Simulation summary

crystal	space group	system	experiment	method	remark	calculated VBM–CBM gap [eV]
α-ZrNI	-	-	-	HSE06+D3	-	2.21
monoclinic CuCd2InSe4	Cm, No. 8	-1% biaxial strain in the (010) plane	unstrained CuCd2InSe4 (alloy, F-43m): band gap 1.05 eV	r2SCAN+rVV10	doubtful: the gap is so narrow that the bands may be crossed or inverted	0.03
orthorhombic ordered RbI0.75Cl0.25	Cmmm, No. 65	-	-	r2SCAN+rVV10	-	4.27
tetragonal AgIn5Te8	P-42m, No. 111	-	band gap 1.11 eV (optical)	DFT-HSE06	-	1.10
Bi3SbS2Te4	Pm	sheet, 2 layers	-	HSE06+D3	-	0.59
trigonal InGeTe3	P-31m, No. 162	-0.5% biaxial strain in the (0001) plane	-	DFT-HSE06	-	0.87
orthorhombic Ca2Ga2O5	Ima2, No. 46	+2% biaxial strain in the (001) plane	-	HSEsol	-	3.46
orthorhombic ZrRhPdAu	Pmmm, No. 47	-	-	DFT-r2SCAN	-	0.00
rhombohedral CsNaLiP	R3m, No. 160	-	-	DFT-HSE06	-	0.71
tetragonal La2NiPt3P4	P-4m2, No. 115	-	-	DFT-r2SCAN	-	0.00
triclinic Eu2As2O7	P1, No. 1	-	-	DFT-r2SCAN	-	0.00
monoclinic SnMo2S4Te2	Cm, No. 8	-	-	r2SCAN+rVV10	-	0.00
triclinic C9H7P3	P-1, No. 2	-	-	DD-RSH-CAM	-	2.72
monoclinic C18H16S2	P21/c, No. 14	at 4.5 GPa	-	r2SCAN+D3(BJ)	-	2.53
CaMn5Cl12	C2/m	-	-	DFT-HSE06	-	4.77
PHF4	Pnma	-	-	DFT-HSE06	-	10.17
tetragonal V4Pt5Ge5	I-4, No. 82	-	-	DFT-HSE06	-	1.26
orthorhombic RhPdAuIn2	Cmmm, No. 65	-	-	DFT-HSE06	-	0.00
LaPdAgSn2	P4/nmm	(100) surface, 4.6 Å film	-	DFT-r2SCAN	-	0.00
WCu5	R32	-	-	DFT-HSE06	-	0.00
tetragonal MnSnAl	P42/mmc, No. 131	on the lattice of MnGaAl	-	DFT-HSE06	-	0.00
rhombohedral In3Al4As7	R3m, No. 160	-	-	HISS+SOC	-	1.83
trigonal IrAg2CuAl4	P3m1, No. 156	+1.6% uniaxial strain along [11-20], other dimensions held	-	rev-vdW-DF2	-	0.00
monoclinic Pu2HCl3	C2/m, No. 12	-	-	r2SCAN+U	-	0.00
Sr4GeSeCl2	P2/m	-	-	DFT-HSE06	-	0.46
cubic Ag7In	Fm-3m, No. 225	-	-	N12-SX	-	0.00
tetragonal Pb2Cu2CoO2S2	I4/mmm, No. 139	-	-	DFT-HSE06	-	0.00
triclinic YPSe4	P-1, No. 2	-	-	DFT-HSE06	-	1.99
monoclinic K2AmCl6	P21/c, No. 14	-	-	r2SCAN+rVV10	-	0.59
GeBi2Te4	R-3m	+1% biaxial strain in the (10-10) plane	unstrained GeBi2Te4 (R-3m): band gap 0.2 eV (0 K)	TASK	-	1.18
trigonal VWP2	P-3m1, No. 164	-	-	HSEsol	-	0.00
rhombohedral Al4BNAs4	R3m, No. 160	-	-	B3PW91	-	0.87